Computed values

According to r2SCAN+rVV10, melt-quenched amorphous AlNaSiOx (Al:Na:Si = 64:26:10) (remark: a learned potential made the glass) has a density of 2.75 g/cm³.
At the SevenNet-0 (machine-learned potential) level, Cd3ZnSeTe3 (space group R3m, no. 160) shows a lowest optical phonon at the zone centre (negative if imaginary) of 23.98 cm⁻¹.
According to r2SCAN+rVV10, In3Se (space group Cmmm, no. 65) has a states at the Fermi level of 0.38 per eV per atom.
According to r²SCAN, ThOSe (space group P4/nmm) has a calculated least direct gap of 1.23 eV. In the lab, it shows a band gap of 1.65 eV (single crystal, single-crystal optical absorption).
At the r2SCAN+rVV10 level, CdCaTl2Cl6 (space group P4mm, no. 99) shows an energy above hull of 54 meV/atom, a cohesive energy of 3.34 eV/atom, a density of 4.47 g/cm³ and a formation energy with spin-orbit coupling of -1.692 eV/atom.
According to r²SCAN, the (211) surface plane of Ti4Cu3LaO12 (space group Im-3, no. 204) has a surface energy of 1.28 J/m².
According to r²SCAN, Rh2Ca5 (space group C2/c, no. 15) has an elastic constant (C44) of 25.1 GPa, an elastic constant (C55) of 25.1 GPa, an elastic constant (C66) of 17.5 GPa, an elastic constant (C15) of 0.4 GPa, an elastic constant (C25) of -3.3 GPa and an elastic constant (C35) of -2.5 GPa.
According to HSE06 with spin–orbit coupling, holes in WSc2O6 (space group P321, no. 150) (remark: The holes are so heavy that they may hop rather than move in bands, which the calculation assumes) has a highest power factor over relaxation time (300 K) of 12 ×10¹⁰ W/(m K² s), a highest power factor over relaxation time (600 K) of 13 ×10¹⁰ W/(m K² s) and a highest power factor over relaxation time (900 K) of 14 ×10¹⁰ W/(m K² s).